DFT results

formula & space group & functional & phonon entropy at 50 K [J/(mol K)] & phonon entropy at 100 K [J/(mol K)] & phonon entropy at 200 K [J/(mol K)] & phonon entropy at 298 K [J/(mol K)] & phonon entropy at 600 K [J/(mol K)] & phonon entropy at 1000 K [J/(mol K)] & measured \\
\hline
hafnium selenite (Hf(SeO$_{3}$)$_{2}$) & P2$_{1}$/c & DFT-r2SCAN & 27.0 & 70.2 & 148.5 & 210.6 & 342.9 & 451.8 & - \\
Co$_{2}$TeO$_{6}$ & P4$_{2}$/mnm & r2SCAN+U & 2.7 & 18.9 & 70.2 & 121.5 & 246.6 & 352.8 & - \\
Li4P2S6 & P-3m1 & DFT-r2SCAN & 16 & 71 & 192 & 287 & 479 & 628 & - \\
Li2Nb2SeS3 & P3m1 & DFT-r2SCAN & 8.0 & 39.2 & 120.0 & 184.8 & 314.4 & 414.4 & - \\
PdGeTeS$_{2}$ & C2/m & r2SCAN+rVV10 & 22.5 & 60.0 & 121.5 & 165.0 & 248.0 & 310.5 & - \\
C$_{12}$H$_{6}$MnN$_{2}$O$_{4}$ & C2/c & r2SCAN+rVV10 & 28 & 82 & 182 & 270 & 505 & 745 & - \\
LaMoO4F & C2/m & DFT-r2SCAN & 23.1 & 62.3 & 130.9 & 182.0 & 287.0 & 371.7 & - \\
NiSb2O4 & P42/mbc & r2SCAN+U & 16.8 & 50.4 & 112.7 & 163.1 & 270.2 & 355.6 & - \\
Rb2MgTe2 & Ibam & r2SCAN+rVV10 & 55.5 & 116.0 & 192.5 & 240.0 & 325.5 & 389.0 & - \\
B33 HfPt & Cmcm & DFT-r2SCAN & 11.4 & 33.6 & 64.2 & 83.4 & 117.8 & 143.0 & - \\
Ca$_{3}$As$_{4}$ & Fdd2 & r2SCAN+rVV10 & 25.9 & 85.4 & 182.7 & 247.1 & 366.1 & 455.0 & - \\
Zr$_{3}$SnO$_{8}$ & P$\bar{4}$3m & DFT-r2SCAN & 11 & 48 & 138 & 220 & 397 & 542 & - \\
MnPt7 & Fm-3m & DFT-r2SCAN & 40.8 & 122.4 & 240.8 & 316.8 & 453.6 & 555.2 & - \\
BaFe$_{2}$Se$_{3}$ & Pmc2$_{1}$ & r2SCAN+rVV10 & 39.6 & 96.6 & 180.6 & 235.8 & 337.8 & 413.4 & - \\
YBi(PO$_{4}$)$_{2}$ & I$\bar{4}$m2 & DFT-r2SCAN & 14 & 55 & 140 & 214 & 377 & 517 & - \\
InGaVF$_{6}$ & P312 & r2SCAN+U & 38.7 & 90.0 & 181.8 & 252.9 & 396.9 & 508.5 & - \\
Au$_{3}$O$_{2}$(CO$_{3}$)$_{2}$ & P2$_{1}$/c & DFT-r2SCAN & 32 & 87 & 185 & 261 & 436 & 584 & - \\
BeSiAsP & Cc & DFT-r2SCAN & 3.6 & 17.2 & 48.8 & 76.8 & 137.6 & 186.4 & - \\
thallium carbonate (Tl$_{2}$CO$_{3}$) & C2/m & r2SCAN+rVV10 & 46.2 & 93.6 & 156.0 & 197.4 & 281.4 & 351.0 & standard entropy = 155.2 J/(mol K) (298 K) \\
β-PbO & Pbcm & r2SCAN+rVV10 & 12.4 & 27.4 & 50.4 & 67.0 & 99.8 & 124.6 & standard entropy = 68.7 J/(mol K) (massicot (yellow), 298.15 K) \\
dolomite calcium magnesium carbonate (CaMg(CO3)2) & - & DFT-r2SCAN & 7 & 34 & 99 & 154 & 280 & 391 & standard entropy = 155.2 J/(mol K) (298.15 K, evaluated compilation) \\
La$_{4}$Ti$_{3}$O$_{12}$ & R$\bar{3}$ & DFT-r2SCAN & 32 & 108 & 270 & 407 & 699 & 931 & - \\
Er$_{3}$Cu$_{4}$Si$_{4}$ & Immm & DFT-r2SCAN & 31 & 110 & 246 & 343 & 526 & 664 & - \\
MgP$_{2}$ & Pna2$_{1}$ & DFT-r2SCAN & 5.1 & 18.9 & 48.0 & 71.4 & 119.4 & 156.6 & - \\
CdGa$_{2}$Cl$_{8}$ & C2/m & r2SCAN+rVV10 & 75 & 172 & 315 & 412 & 596 & 735 & - \\
AgHgF$_{4}$ & I4/mcm & DFT-r2SCAN & 22.2 & 64.8 & 136.2 & 187.8 & 286.8 & 361.8 & - \\
La$_{5}$B$_{4}$N$_{9}$ & Pbcm & DFT-r2SCAN & 27 & 99 & 230 & 338 & 580 & 788 & - \\
V$_{2}$Te$_{2}$O$_{7}$F$_{2}$ & P$\bar{1}$ & r2SCAN+U+rVV10 & 22 & 73 & 179 & 268 & 460 & 618 & - \\
ringwoodite (magnesium orthosilicate) (Mg2SiO4) & - & DFT-r2SCAN & 0.7 & 8.4 & 42.7 & 81.9 & 177.1 & 259.7 & standard entropy = 82.7 J/(mol K) (ringwoodite, 298 K, calorimetry) \\
Li2WO4-IV & C2/c & DFT-r2SCAN & 9.1 & 29.4 & 78.4 & 123.9 & 226.1 & 310.1 & Li2WO4 (trigonal, R-3): standard entropy = 113 J/(mol K) \\
CaV(BO$_{3}$)$_{2}$ & P$\bar{1}$ & r2SCAN+U & 5 & 28 & 87 & 142 & 273 & 387 & - \\
Sr3MgGe2O8 & C2/c & DFT-r2SCAN & 28 & 95 & 223 & 323 & 536 & 706 & - \\